Calculated properties

La₂Ta₃Si₄ (No. 14) | DFT (r2SCAN) | reflectance (450 nm): 47 % | reflectance (550 nm): 49 % | reflectance (633 nm): 50 % | reflectance (650 nm): 51 %
Ni₃B (No. 167) | SevenNet-l3i5 (machine-learned potential) | volume: 9.8 Å³ per atom [observed: Ni3B (Pnma): volume = 9.48 Å³/atom (293 K, diffraction)]
ordered Al₀.₅Ga₀.₅PTe₂Se₂ (No. 1), +0.5% uniaxial strain along [100] | DFT (PBEsol) | mean electron effective mass: 0.63 electron masses
Ti₃SiC (No. 221), on the lattice of Ti3GaC | SG4 | lowest optical phonon at the zone centre (negative if imaginary): 141.1 cm⁻¹